Calculated properties

Calculations on Sr₃Ga₁₀TiO₂₀ (space group #12) with r²SCAN yield a formation energy of -2.43 eV/atom.

Calculations on Mn₂FeAl₃(1 0 0) surface (space group #123) (terminated by 3 Al, with Mn₂Fe beneath) with r²SCAN yield a work function of 3.95 eV.

With GGA-PBEsol, we obtain for CaTi₂O₄(1 3 0) surface (space group #63) a surface energy of 1.03 J/m2.

Experimentally, MnO(OH) (P21/c) has a density of 4.33 g/cm³ (manganite, single crystal). With r2SCAN+U, we obtain for γ-MnO(OH) (space group #14) an energy above hull of 0.0 meV/atom and a density of 4.28 g/cm³.

As measured, Gd2Ti2O7 (Fd-3m) has a density of 6660 kg/m³ and a bulk modulus of 176 GPa (high-pressure X-ray diffraction). Calculations on Gd₂Ti₂O₇ (space group #36) with r²SCAN yield a shear modulus of 56.4 GPa, a Young's modulus of 151 GPa, a Poisson ratio of 0.34, a density of 6.55 g/cm³, a hydrostatic bulk modulus of 143 GPa and a universal anisotropy index of 1.5.

With r2SCAN+rVV10, we obtain for ZnInGaTe₄ (space group #82) an energy above hull of 3 meV/atom, a cohesive energy of 2.94 eV/atom, a density of 5.70 g/cm³ and a formation energy with spin-orbit coupling of -0.450 eV/atom.

With r2SCAN shifted to the HSE06 gap, we obtain for Ac₂(CN₂)NI (space group #65) a theoretical onset above band gap of 0.91 eV, an onset of direct absorption at 10 per μm of 3.98 eV, a direct absorption at 589 nm of 0.00 per μm and an efficiency of an ideal solar cell 0.5 μm thick by direct absorption of 1.6 %.

With r²SCAN, we obtain for NiCo₄S₈ (space group #216) an elastic constant (C11) of 128 GPa, an elastic constant (C12) of 47.8 GPa and an elastic constant (C44) of 44.1 GPa.

With r²SCAN, we obtain for YAgSi₂ (space group #63) a field gradient Vzz (Y) of -0.82 ×10²¹ V/m², a field gradient's asymmetry (Y) of 0.36, a field gradient Vzz (Ag) of -2.75 ×10²¹ V/m² and a field gradient's asymmetry (Ag) of 0.47.

With r2SCAN+rVV10, we obtain for I4/mmm Ca4P2O(001) on Pnma Sr2Si(100) a work of separation of 1.00 J/m², a shortest distance across of 2.89 Å and an interface dipole of 0.42 eV.

With PBEsol+SOC, we obtain for MgHfZn (space group #129) a density of states within about 0.2 eV of the Fermi level of 0.568 states/eV per atom.

With PET-OMat-S (machine-learned potential), we obtain for BaCa2S3 (space group P-3m1) a shear modulus (Hill average) of 31.78 GPa, a Young's modulus (Hill average) of 78.80 GPa, an elastic constant C11 of 87.78 GPa, an elastic constant C12 of 28.68 GPa, an elastic constant C13 of 32.97 GPa and an elastic constant C33 of 89.65 GPa.

Calculations on K₃Hg₂CdF₉ (space group #164) with r²SCAN yield an energy above hull of 47 meV/atom, a cohesive energy of 3.14 eV/atom, a density of 4.95 g/cm³ and a formation energy with spin-orbit coupling of -2.298 eV/atom.

Calculations on CaCo₂O₂(PO₄)₂ (space group #70) with r2SCAN+U yield a magnetisation of 0.40 T and a spin polarisation at Fermi level of 49 %.

With the study of a defect (r2SCAN, against HSE06's band edges), we obtain for a selenium interstitial defect (Seᵢ) in yttrium gallium garnet (Y₃Ga₅O₁₂) a defect's formation energy in mid-gap, under the growth that favours it of 6.14 eV and an interstitial's formation energy in mid-gap, from its element of 6.14 eV.

With LDA, we obtain for BaLaNO (space group #29) (remark: doubtful: it includes the strain energy of another functional's geometry) a formation energy of -2.16 eV/atom.